compound & space group & case & measured & functional & result \\
\hline
NaBa$_4$Sb$_3$O$_{12}$ & Im$\bar{3}$m, no. 229 & Mn substitutional on Sb ($\mathrm{Mn_{Sb}}$), defect formation energy minimized over growth conditions & - & r2SCAN with HSE06 band edges & formation energy with Fermi level at valence band top (charge +2) 0.20 eV; formation energy with Fermi level at valence band top (charge -2) 5.70 eV \\
ordered Hf$_{0.5}$Zr$_{0.5}$O$_2$ & C2/m, no. 12 & - & - & DFT (r2SCAN) & lowest optical phonon at the zone centre (negative if imaginary) 72.45 cm⁻¹ \\
Rb2HgBe2Br6 & P-1 & - & - & r2SCAN+rVV10 shifted to the HSE06 gap & onset of direct absorption at 1 per μm 5.13 eV; theoretical onset above band gap 0.14 eV; onset of direct absorption at 10 per μm 5.15 eV; direct absorption at 589 nm 0.00 per μm; efficiency of an ideal solar cell 0.5 μm thick by direct absorption 0.0 % \\
NbRu & Cmmm, no. 65 & - & NbRu (P4/mmm): volume = 15.88 Å³/atom (diffraction) & DFT (PBEsol) & volume 15.5 Å³/atom \\